Computed values

TmPtSb in #216 by r²SCAN → mean phonon frequency (Tm) 121 cm-1, mean phonon frequency (Pt) 97 cm-1, mean phonon frequency (Sb) 138 cm-1
TaW₂S₄ in #12, same cell size and shape as VW₂S₄ by HSE06 → computed band gap 0.00 eV
Y8Te4Se3S in R-3m by r²SCAN+rVV10 → states at Fermi level with spin-orbit coupling 0.32 per eV per atom
film of HfW₂(111) on TiSb₂(112) by r²SCAN+rVV10 → work of separation 4.01 J/m², shortest distance across 2.79 Å, contact potential 0.296 eV
2H delafossite AgCoO₂ by r²SCAN+rVV10 → bulk modulus 195 GPa
Ba₂IrNSe in #123 by r²SCAN+rVV10 → states at the Fermi level per eV per atom of its element (Ba 5d) 0.062, states at the Fermi level per eV per atom of its element (Ir 5d) 0.36, states at the Fermi level per eV per atom of its element (N 2p) 0.20, states at the Fermi level per eV per atom of its element (Se 4p) 0.021
SrAl₁₂O₁₉ in #194 by an estimate of Ce³⁺'s light (PBEsol ΔSCF and a learned potential's force constants) → estimated Stokes shift of Ce³⁺ 0.42 eV, estimated width of each of Ce³⁺'s two emission bands at 300 K 268 meV
Mg₅Ag₆Sn in #65 by r²SCAN → colour CIELAB (L*) 87, colour CIELAB (a*) 0.00, colour CIELAB (b*) -4, colour CIELAB (C*) 4